* In4GaAs3Sb2 (Imm2, No. 44), +1.5% biaxial strain in the (010) plane: PET-OMat-S (machine-learned potential) volume 25.6 Å³/atom
* C3H10CdCl2O2S (Pna21, No. 33): r²SCAN+rVV10 volume 11.6 Å³/atom [observed: volume = 11.84 Å³/atom (150 K, diffraction)]
* intermetallic ZrPtCuZn (F-43m, No. 216): DFT (r2SCAN) volume 15.7 Å³/atom
* NaLiZrSe3 (sodium lithium zirconium selenide) (C2/m, No. 12), +0.8% biaxial strain in the (001) plane: hybrid DFT (HSE06) volume 22.7 Å³/atom
* AgFeS2 (silver iron sulfide) (I-4, No. 82): MACE-MPA-0 (machine-learned potential) volume 19.5 Å³/atom [observed: AgFeS2 (I-42d): volume = 20.62 Å³/atom (diffraction)]
* Pb2SiGe3 (P3m1, No. 156): MS-PBEl volume 28.5 Å³/atom
* Sr3La3ScTe8 (R-3m): r²SCAN+rVV10 volume 36.4 Å³/atom
* Li4Au2PbSn (P-4m2): DFT (r2SCAN) volume 17.7 Å³/atom